First-principles data

compound	space group	case	functional	remark	result	experiment
Mg6ZrO8	Fm-3m	interstitial H, in the growth that favours it most	r2SCAN with HSE06 band edges	The perfect crystal gains by a distortion that a defect or a carrier set off in another calculation, so it is probably unstable at 0 K, and these numbers are for the undistorted form	energy of formation for net charge +1 with the electron chemical potential at the VBM -2.54 eV; energy of formation for net charge 0 with the electron chemical potential at the VBM 2.25 eV; energy of formation for net charge -1 with the electron chemical potential at the VBM 7.51 eV	-
Cu₄Pt	I4/m, #87	(101) surface, Cu termination above Cu and Pt	r2SCAN meta-GGA	-	E_vac − EF 4.55 eV	-
N₂SiSr	P2₁/c, #14	S substituting for N, Wyckoff site 4e at 0.29, 0.09, 0.92, growth conditions giving the lowest defect formation energy	r2SCAN with HSE06 band edges	further charges may be stable	energy of formation for net charge +1 with the electron chemical potential at the VBM 1.17 eV; energy of formation for net charge 0 with the electron chemical potential at the VBM 4.30 eV; energy of formation for net charge -1 with the electron chemical potential at the VBM 8.33 eV; energy of formation for net charge -2 with the electron chemical potential at the VBM 12.24 eV; energy of formation for net charge -3 with the electron chemical potential at the VBM 16.15 eV	-
As₄GaIn₅Sb₂	C222, #21	-	WC	doubtful: it includes the strain energy of another functional's geometry	E_f -0.14 eV atom⁻¹	-
Bi₃FSr₅	I4/mcm, #140	p-type carriers	r2SCAN with spin–orbit coupling	The undoped crystal's own electrons and holes change the coefficient by 10 μV/K or more up to 10¹⁸ per cm³ at 300 K, up to 10¹⁹ at 600 K and up to 10¹⁹ at 900 K, and the second set's often at heavier doping and lower temperature too. Those values hang on the gap, and on giving electrons and holes the same relaxation time. r2SCAN usually makes a gap too narrow. HSE06 gives these bands a gap of 0.01 eV	900 K Seebeck coefficient when doped to 1e+18 carriers per cubic centimeter 35 uV/K; 900 K Seebeck coefficient when doped to 1e+19 carriers per cubic centimeter 111 uV/K; 900 K Seebeck coefficient when doped to 1e+20 carriers per cubic centimeter 133 uV/K	-
CrO₈SbSc₂	Cmmm, #65	-	r2SCAN+U	-	number of electrons in occupied 3d states per Sc atom 1.1; normalized first moment of the occupied Sc 3d projected density of states about the VBM -3.19 eV; number of electrons in occupied 3d states per Cr atom 3.8; normalized first moment of the occupied Cr 3d projected density of states about the VBM -3.81 eV; number of electrons in occupied 5s states per Sb atom 0.7; normalized first moment of the occupied Sb 5s projected density of states about the VBM -8.13 eV	-
BiHNa₂Sr	P4/mmm, #123	-	r2SCAN+rVV10	-	conduction-band density-of-states effective mass 0.73 m_0; effective density of states for electrons at T = 300 K 1.6e+19 per cm³; energy distance from the lowest conduction band to the next 0.00 eV; mh* 0.33 m_0; DOS effective mass m*_DOS (holes) 0.81 m_0; 300 K effective density of valence-band states NV 1.8e+19 per cm³	-
MgZr2Ni9	P4/mmm	-	r2SCAN meta-GGA	-	E_f -0.29 eV atom⁻¹	-
Ba₂ZnN₂ (001) (I4/mmm)/CuPN₂ (101) (I-42d) heterojunction	-	-	r2SCAN+rVV10 with HSE06 band edges	-	valence-band offset (film minus the substrate) 0.729 eV; conduction-band offset (film minus the substrate) -1.38 eV	-
Br₉Cs₃InPu₂	C2/m, #12	-	r2SCAN+rVV10	-	N(EF) including spin-orbit coupling 0.51 per eV per atom	-
antimony oxysulfide	P4/nmm, #129	-	vdW-DF-cx	-	cell volume per atom 19.8 Å3/atom	Sb2OS2 (P-1): volume 21.36 Å³/atom (diffraction)
LiCaNiF6	P-31c	-	r2SCAN+U	-	ΔE_hull 23 meV per atom; ρ 3.36 g/cm^3	-
Ca8AuBi5	I-4	neutral Ca vacancy (site 1 of 2), 28-atom cell, from the pure elements	HSE06 hybrid DFT	doubtful: it includes the strain energy of another functional's geometry	formation energy 2.79 eV	-
LiVP2Se6	C2	-	r2SCAN+rVV10	-	ΔE_hull 0.0 meV per atom; cohesive energy 3.58 eV atom⁻¹; ρ 4.33 g/cm^3	-
amorphous Si49Te51	-	-	r2SCAN+rVV10	a learned potential made the glass; this method failed its lab check; its conductivities tend to be low	Allen-Feldman thermal conductivity at 600 K 0.139 W/m·K	-
A15 AuV₃	Pm-3n, #223	+1.6% (110) biaxial strain, out-of-plane dimension fixed	PET-MAD-S 1.6 (machine-learned potential)	-	lowest ω_opt(Γ) (< 0 if imaginary) 72.40 cm-1	-